- Ti$_{2}$NiAl$_{3}$ (R$\bar{3}$m, No. 166): HSE06 average volume per atom 15 Å^3/atom
- HfSiO$_{4}$–AuCa interface: r2SCAN (remark: a learned potential made the glass; this method failed a lab check: effective work function on HfO₂) effective metal work function 3.84 eV
- Sc$_{2}$MgAu$_{4}$Ga (R$\bar{3}$m, No. 166): r2SCAN mean net atomic charge of Sc from Bader analysis 1.67 e, mean net atomic charge of Mg from Bader analysis 1.61 e, mean net atomic charge of Au from Bader analysis -1.31 e, mean net atomic charge of Ga from Bader analysis 0.28 e
- Pd$_{2}$Pt$_{2}$Al (C2/m, No. 12): TASK electronic density of states near the Fermi level (within about 0.2 eV) 0.696 states/eV per atom
- Al$_{2}$GeTe (I$\bar{4}$2d, No. 122): HSEsol, of the electrons alone, at long wavelengths Δn 0.024, refractive index 3.143
- Sn(101)–1L-MoSi$_{2}$N$_{4}$ interface: r2SCAN+rVV10 with HSE06 band edges (remark: this method failed a lab check: a barrier's change between two contacts, against spectra) Φ$_{Bn}$ 0.454 eV, Φ$_{Bp}$ 1.92 eV
- B2 RuGa: LAK enthalpy of formation -0.3 eV per atom [experiment: formation enthalpy -70.8 kJ/mol (by direct synthesis calorimetry)]
- NaTbS$_{2}$ (R$\bar{3}$m, No. 166), 300 K: r2SCAN κ$_{ph}$ ∥ a 5.1 W/(m·K), κ$_{L}$ along b 5.1 W/(m·K), lattice thermal conductivity along the c axis 2.2 W/(m·K)
- LaOF (P4/nmm, No. 129): r2SCAN+rVV10 largest longitudinal-mode acousto-optic figure of merit 0.84 10⁻¹⁵ s³/kg, maximum Brillouin figure of merit n⁷p²/(ρv) 52.0 10⁻⁹ m² s/kg, pressure dependence of the mean index of refraction d⟨n⟩/dP 1.82 10⁻³ per GPa, maximum stress-optic coefficient 5.56 per TPa
- Lu$_{3}$O (R$\bar{3}$c, No. 167): PBEsol average volume per atom 20 Å^3/atom
- NbMoN (11$\bar{2}$0) (P3m1, No. 156), 6.2 Å thin film: WC electronic density of states near the Fermi level (within about 0.2 eV) 0.655 states/eV per atom
- PbInBr$_{2}$F (Pmmn, No. 59): r2SCAN+rVV10 shifted to the HSE06 gap direct absorption onset at α = 1 μm⁻¹ 3.09 eV, computed energy difference ΔE (absorption onset minus band gap) 0.09 eV, direct absorption onset at α = 10 μm⁻¹ 3.55 eV, coefficient of direct absorption for 589 nm light 0.00 per μm, ideal solar cell efficiency for a 0.5 μm thick absorber with direct absorption only 3.4 %
- Si$_{2}$CN$_{4}$ (Aea2, No. 41), -1.2% uniaxial deformation along [100]: GFN1-xTB (tight binding) lowest zone-centre optic mode frequency (negative when imaginary) 118.8 1/cm
- CoRuF$_{5}$ (C2/c, No. 15): r2SCAN+U largest sphere-integrated spin magnetic moment 2.61 μ_B, min E(other magnetic orders) − min E(altermagnetic orders) -1.1 meV per magnetic atom
- CdZnTe2 (P-4m2): r2SCAN+rVV10 and r2SCAN strongest IR peak position 170 1/cm, highest infrared intensity among the vibrational modes 198 km/mol, summed IR intensity ΣI_IR 524 km/mol, highest LO frequency of the IR-active modes 191 1/cm
- In9B (P-31m): r2SCAN computed energy gap 0.0 eV
- Zr$_{2}$Ni$_{2}$InSb (I$\bar{4}$2d, No. 122): r2SCAN Sb-site V$_{zz}$ 2.14 ×10²¹ V/m², asymmetry parameter of the electric field gradient at Sb 0.00, Sb quadrupolar coupling magnitude 28.1 MHz, highest Sb NQR frequency 8.42 MHz
- ordered Cd$_{0.8}$Zn$_{0.2}$O (R3m, No. 160): r2SCAN r2SCAN band gap without spin-orbit coupling 0.13 eV [experiment: Cd0.8Zn0.2O (alloy, Fm-3m): optical gap 2.52 eV (film, Optical gap)]
- Zr$_{8}$FeCoZn$_{2}$ (I4/mmm, No. 139): r2SCAN C13 85.29 GPa, C33 141.6 GPa, C44 62.36 GPa, largest local magnetic moment (spin contribution) 1.622 μ_B, ν$_{VRH}$ 0.303, speed of sound (longitudinal, polycrystalline) 5.019 km s⁻¹
- CaC2-type BaO$_{2}$: HSE06 computed energy gap 3.7 eV
- CdGa2SiAs4 (I-42m): TASK hole effective mass m$_{h}$* harmonically averaged over directions 0.178 m0
- LaCeBr$_{5}$ (P2$_{1}$/m, No. 11): r2SCAN+U mean atoms-in-molecules (AIM) basin volume for La 23.3 Å³, mean atoms-in-molecules (AIM) basin volume for Ce 23.3 Å³, mean atoms-in-molecules (AIM) basin volume for Br 35.7 Å³
- bilayer CoBr2: r2SCAN+rVV10 ideal work of separation 0.214 J/m^2, shear-mode force constant per unit area 10.3 GPa/nm, vdW gap between facing atomic planes 3.25 Å
- W$_{2}$IrRu (Cmmm, No. 65): optB88-vdW electronic density of states near the Fermi level (within about 0.2 eV) 0.784 states/eV per atom